We ran rev-vdW-DF2 on the point defect Ge_{O} in cinnabar-type mercury(II) oxide (1/12 substitution) and found that its substitutional energy is 2.28 eV.

We ran r2SCAN meta-GGA on Y5ZrIr6 (Immm) and found that its imaginary part of the interband dielectric function at 0.5 eV is 73, its imaginary part of the interband dielectric function at 0.75 eV is 63, its imaginary part of the interband dielectric function at 1 eV is 42, its imaginary part of the interband dielectric function at 1.25 eV is 28, its imaginary part of the interband dielectric function at 1.5 eV is 18 and its imaginary part of the interband dielectric function at 2 eV is 11.

When GaCrIrO6 (P4_2nm) is calculated with HSE06 hybrid DFT, the largest unsigned sphere-projected magnetic moment among chromium sites is 2.21 μ_B, the largest unsigned sphere-projected magnetic moment among iridium sites is 0.35 μ_B and the largest unsigned sphere-projected magnetic moment among oxygen sites is 0.17 μ_B.

We ran BEEF-vdW on MgPt2Al (P4/mmm) (at the lattice parameters of MgAu2Al) and found that its frequency of the lowest Γ-point optical mode (negative values denote imaginary frequencies) is 47.62 cm^-1.

When UOICl (R3m) is calculated with r2SCAN+rVV10, the electric field gradient V_zz at O is -2.77 ×10²¹ V/m², the oxygen electric field gradient (EFG) asymmetry parameter is 0.47, the abs(C_Q) for O is 1.71 MHz, the highest NQR transition frequency for O is 0.494 MHz, the electric field gradient V_zz at I is 14.6 ×10²¹ V/m² and the iodine electric field gradient (EFG) asymmetry parameter is 0.26.

We ran r2SCAN meta-GGA on In4SnSe4 (Pa-3) and found that its bulk modulus is 27 GPa.

We ran r2SCAN meta-GGA on CaCu2V2O8 (P21/c) and found that its m_e* is 13.00 mₑ.

We ran DFT (PBEsol) on CaCdOS (P6_3mc) and found that its frequency of the lowest Γ-point optical mode (negative values denote imaginary frequencies) is 48.99 cm^-1, its relative permittivity ε_r (electronic contribution, averaged over directions) is 5.171, its orientationally averaged refractive index in the long-wavelength limit is 2.274 and its linear birefringence (e-ray index minus o-ray index) is -0.072.

When a neutral Ge vacancy in YPtGe2 (Immm) (site 8l at 0 0.35 0.2, Ge-rich) is calculated with r2SCAN meta-GGA, the unrelaxed defect formation energy is 1.71 eV and the variation of the total magnetic moment is 0.0 μ_B.

We ran r2SCAN meta-GGA on Ca3NiSn4 (Pmmn) and found that its imaginary part of the interband dielectric function at 3 eV is 13 and its imaginary part of the interband dielectric function at 5 eV is 6.6.

We ran r2SCAN meta-GGA on NaGe (P21/c) and found that its nearest-neighbour spacing d(Ge–Ge) is 2.53 Å and its d_NN(Na–Ge) is 2.93 Å.

When YVO3 (Pnma) is calculated with PBE0, the volume is 11.2 A^3/atom. When it is measured, the volume is 11.14 Å³/atom (diffraction).

We ran HSE06 hybrid DFT on the Si_{Hf}-Lu_{Hf} complex in baddeleyite-type hafnia (remark: the host may rearrange around Lu_Hf–Si_Hf(+1); shallow levels aren't counted) and found that its maximum stable defect charge q is 1 e.

When MgZnSe2 (Pmn21) is calculated with r2SCAN+rVV10 and r2SCAN (remark: signs depend on the cell's orientation), the piezoelectric matrix element d15 (strain-charge form) is -5.4 pC/N, the piezoelectric matrix element d24 (strain-charge form) is 4.9 pC/N, the piezoelectric matrix element d31 (strain-charge form) is -1.7 pC/N, the piezoelectric matrix element d32 (strain-charge form) is 2.8 pC/N and the piezoelectric matrix element d33 (strain-charge form) is -1.1 pC/N.

We ran Boltzmann equation in r2SCAN+rVV10 on HgInPSe (R3m) and found that its fractional contribution of intermode tunnelling to κ_ph at T = 300 K from the phonon Boltzmann equation in r2SCAN is 3.22 %, its max-to-min anisotropy ratio of the phonon thermal conductivity at 300 K from r²SCAN BTE calculations is 1.94, its lattice thermal conductivity along the least conductive direction at 300 K (BTE, r2SCAN) is 1.13 W m-1 K-1, its mean phonon Γ/ω at 300 K (r2SCAN BTE) is 4.52 % and its isotropically averaged lattice contribution to the thermal conductivity at 300 K (vdW-corrected r2SCAN) is 1.84 W m-1 K-1.

When LuAgS2 (I4_1md) (P = 6 GPa) is calculated with HSE06 hybrid DFT, the volume is 19.7 A^3/atom.

When Ge7Si25 (P1) is calculated with r2SCAN meta-GGA, the ν of the strongest IR band is 181 cm^-1, the intensity of the strongest infrared line is 1.13 km/mol, the sum of infrared (IR) band intensities is 14.8 km/mol and the highest polar LO phonon frequency is 506 cm^-1.

When ordered In0.25Al0.25Ga0.5As0.25Sb0.75 (Pm) is calculated with r2SCAN meta-GGA, the mass density is 5.175 g cm⁻³, the ⟨d_NN⟩ is 2.592 Å, the unit cell dimension a is 7.516 Å, the b-axis length is 4.335 Å, the unit-cell parameter c is 7.538 Å and the interaxial angle β in the conventional cell is 109.5 degrees.

When Br on I's site in PtI3 (C2/c) (site 8f at 0.13 0.43 0.14, in equilibrium with the phases into which the crystal would decompose) is calculated with r2SCAN+rVV10 with HSE06 band edges, the formation energy in the 0 charge state with the Fermi level at the valence band maximum is 0.65 eV.

When Sr2CaPd3Pt6 (R-3m) is calculated with r2SCAN meta-GGA, the DOS at E_F with SOC is 0.65 per eV per atom.

When magnesium nitrate (Mg(NO3)2) (Pa-3) is calculated with GW (G₀W₀@r2SCAN), the computed E_g is 8.35 eV.

When LaMgIrSi2 (I-4m2) is calculated with r2SCAN meta-GGA, the ε′(633 nm) is 5.3 and the ε_2 at 633 nm is 16.

When the orthorhombic molybdenum digermanide (102) surface (Ge-terminated, with Ge and Ge beneath) is calculated with r2SCAN meta-GGA, the direction-averaged surface stress (tensile positive) is 2.5 N/m.

When rhombohedral Bi(0001) on hexagonal GaS(0001) is calculated with r2SCAN+rVV10 with HSE06 band edges (remark: this method failed a lab check: a barrier's change between two metals on one substrate), the n-type Schottky barrier is 0.44 eV and the p-type Schottky barrier is 1.84 eV.

When Y2Se3 (C2/c) is calculated with r2SCAN+rVV10, the VB1–VB2 splitting is 0.00 eV.

When a Tc3Al electrode on Al2O3 is calculated with r2SCAN meta-GGA (remark: a learned potential made the glass), the work function of the metal surface exposed by separating the interface is 4.167 eV and the unrelaxed W_sep is 1.965 J m-2.

We ran r2SCAN+rVV10 on AsSb3STe5 (R3m) and found that its m_e* is 0.13 mₑ.

We ran r2SCAN meta-GGA on LaMg9Rh2 (I4_1/amd) and found that its N(E_F) is 0.47 per eV per atom.

We ran Boltzmann equation in r2SCAN on Mg2SeS (P-4m2) and found that its fractional contribution of intermode tunnelling to κ_ph at T = 300 K from the phonon Boltzmann equation in r2SCAN is 0.32 %, its max-to-min anisotropy ratio of the phonon thermal conductivity at 300 K from r²SCAN BTE calculations is 1.29, its lattice thermal conductivity along the least conductive direction at 300 K (BTE, r2SCAN) is 17.10 W m-1 K-1, its mean phonon Γ/ω at 300 K (r2SCAN BTE) is 0.71 % and its isotropic average of the lattice thermal conductivity tensor at 300 K (Boltzmann transport, r2SCAN meta-GGA) is 20.39 W m-1 K-1.

When orthorhombic LaScO3(100) on a cubic Al(110) substrate is calculated with r2SCAN+rVV10 (remark: this method missed its lab check), the film material's bulk k-value (static, out-of-plane) is 28.2 and the ion-clamped dielectric constant of the film's bulk crystal perpendicular to the film plane is 4.65.

When the tetragonal BTO (100) surface (P4mm) (TiO2-terminated, with BaO beneath, from the bulk band edges) is calculated with r2SCAN meta-GGA, the surface IP is 6.65 eV.

When BaZnMn2F8 (P2/m) is calculated with r2SCAN+U, the density of states effective mass for electrons is 0.53 mₑ, the effective density of states in the conduction band at 300 K is 9.6e+18 cm⁻³, the ΔE to next CB (same spin) is 1.82 eV, the hole effective mass is 4.7 mₑ, the DOS effective mass m*_DOS (holes) is 12 mₑ and the VB effective density of states at 300 K is 1e+21 cm⁻³.